FeH16C4N2Cl4 (Pccn, Z = 4, 296 K, diffraction) was studied experimentally, and its cell volume equals 1150 Å³.

GdInAg2 (Fm-3m, Z = 4) was studied experimentally, and its cell volume equals 338 Å³.

Nd2Zr3Mo9O36 (R-3c, hexagonal axes, Z = 6, diffraction) was studied experimentally, and its cell volume equals 4870 Å³.

As measured, PdS2 (Pbca, Z = 4, diffraction) is found to have a cell volume of 228 Å³.

As measured, TiO2 (anatase, I41/amd, Z = 4) is found to have a cell volume of 136 Å³.

V7S8 (eliopoulosite, P3221, 45 atoms per cell, single crystal, single-crystal XRD) was studied experimentally, and its cell volume equals 674 Å³.

Mn3NiN (Pm-3m, Z = 1, 295 K) was studied experimentally, and its cell volume equals 59 Å³.

Mo3Pd2N (P4132, 24 atoms per cell, diffraction) was studied experimentally, and its cell volume equals 317 Å³.

As measured, PbTe (Fm-3m, 8 atoms per cell, single crystal, 300 K) is found to have a cell volume of 270 Å³.

As measured, Rb2Cu2Si8O19 (P21/m, 62 atoms per cell, diffraction) is found to have a cell volume of 944 Å³.

As measured, C9H10Br3NO (P-1, Z = 2, 150 K, diffraction) is found to have a cell volume of 536 Å³.

As measured, CuAl2O4 (Fd-3m, Z = 8, X-ray diffraction) is found to have a cell volume of 527 Å³.

C8H6Br2Cl2CuN4 (P21/c, 46 atoms per cell, 130 K, diffraction) was studied experimentally, and its cell volume equals 621 Å³.

TiPbO3 (P4mm, 5 atoms per cell, 90 K, diffraction) was studied experimentally, and its cell volume equals 63 Å³.

H10C2S2Br2N4O (P2/c, 42 atoms per cell, 130 K, diffraction) was studied experimentally, and its cell volume equals 532 Å³.

Sr2CrTaO6 (I4/m, 20 atoms per cell, 295 K, neutron powder diffraction) was studied experimentally, and its cell volume equals 245 Å³.